According to self-consistent phonons (a learned potential corrected by r²SCAN, on DFT's structure as the potential relaxed it when warm), Rb$_{3}$AuGe$_{4}$ (Pmmn) has a static frequency of the softest mode that doubles the cell at 300 K by SCPH in a potential corrected to r2SCAN of 14 cm⁻¹, a static frequency of the lowest optical mode at Γ at 300 K by SCPH in a potential corrected to r2SCAN of 23 cm⁻¹, a lowest static frequency in the superlattice at 300 K by SCPH in a potential corrected to r2SCAN of 14 cm⁻¹, a vibrational entropy at 300 K by SCPH in a potential corrected to r2SCAN of 382.4 J/(mol K), a vibrational free energy at 300 K by SCPH in a potential corrected to r2SCAN of -69.2 meV per atom and a volume at 300 K by SCPH in a potential corrected to r2SCAN of 34.09 Å³ per atom. Measurements on it find a volume of 32.68 Å³/atom (diffraction).